Simulation summary

| Compound | Symmetry | expt. | Functional | Mean atomic volume [Å³/atom] |
|---|---|---|---|---|
| BaSeO4 | I41/a | BaSeO4 (Pnma): volume = 15.63 Å³/atom (293 K, diffraction) | DFT (r2SCAN) | 15.9 |